r²SCAN+U+rVV10 gives FeO(OH)·H2O (P21) a maximum local magnetic moment of 3.93 μ_B, a saturation magnetisation μ_0M_s of 0.00 T and an E(lowest non-FM order) − E(FM) of -145 meV per magnetic atom. DFT (LDA) gives cubic BaF2 an atomic volume of 18.7 Å³ per atom. When BaF2 (Fm-3m) is measured, the volume is 19.86 Å³/atom (diffraction). DFT-HSE06 gives t-ZrO2 a calculated minimum direct band gap of 5.77 eV. Experimentally, ZrO2 (tetragonal, P42/nmc) has a smallest direct gap of 5.87 eV (film, nanostructure, 5 nm layers in Al2O3 nanolaminate, Al2O3 absorption subtracted, optical transmission and reflection). DFT-PBEsol predicts that D022 VAl3 (+4.5% uniaxial deformation along [110]) (remark: doubtful) has a density of states within about 0.2 eV of the Fermi energy of 0.219 states/eV per atom. DFT-r2SCAN predicts that EuSO4 (I41/a) has a magnetic moment of 1.17 μB/atom. DFT-PBEsol predicts that WTaGe2Si2 (P4/mmm) has an electron-phonon resistivity at 300 K of 17.0 uOhm cm. r²SCAN+rVV10 gives AgIn2S3Cl (R-3m) a D_calc of 4.85 g/cm³, a formation energy ΔE_cp relative to the most competing phases of -14 meV/atom and an energy of cohesion of 3.51 eV atom⁻¹. PBEsol, at 300 K with vibrations predicts that PrPaB4C4 (P4/m) has a PBEsol volume at room temperature including vibrational effects of 10.57 Å³ per atom. PW91 gives WCu2Pt (P4/mmm) a ΔE_f of 0.33 eV atom⁻¹. DFT-PBEsol gives LuAu2 (Fd-3m) a density of states within about 0.2 eV of the Fermi energy of 0.785 states/eV per atom, a direction-averaged ω_p of 5.477 eV and a direction-averaged ρλ of 9.217 10⁻¹⁶ Ω m². DFT-r2SCAN predicts that LuYO2Te (P4/nmm) has a D_calc of 7.55 g/cm³, a formation energy ΔE_cp relative to the most competing phases of 9 meV/atom and an energy of cohesion of 6.48 eV atom⁻¹. DFT-r2SCAN predicts that AcRu2In2B (Cmcm) has a D_calc of 9.49 g/cm³, a formation energy ΔE_cp relative to the most competing phases of 68 meV/atom, an energy of cohesion of 4.91 eV atom⁻¹ and an electronic DOS g(E_F) of 0.49 per eV per atom. Band-to-band tunnelling model with HSE06 gap and PBE momentum matrix elements gives a zb-AlN layer (thickness d = 20 µm, doping N = 2 × 10¹⁵ cm⁻³) a base-10 logarithm of the tunnel current density at breakdown of -18.5 A/cm². DFT-r2SCAN predicts that Li3MnSb2 (P42/nmc) has a D_calc of 4.23 g/cm³, a formation energy ΔE_cp relative to the most competing phases of 47 meV/atom, an energy of cohesion of 2.71 eV atom⁻¹ and an electronic DOS g(E_F) of 0.17 per eV per atom. DFT-r2SCAN predicts that KAu5Cd4 (P4/mmm) has a magnetic moment of 0.00 μB/atom. GW (G₀W₀@PBE) gives cubic Li2S (under 1.5 GPa) a calculated minimum direct energy gap of 6.255 eV.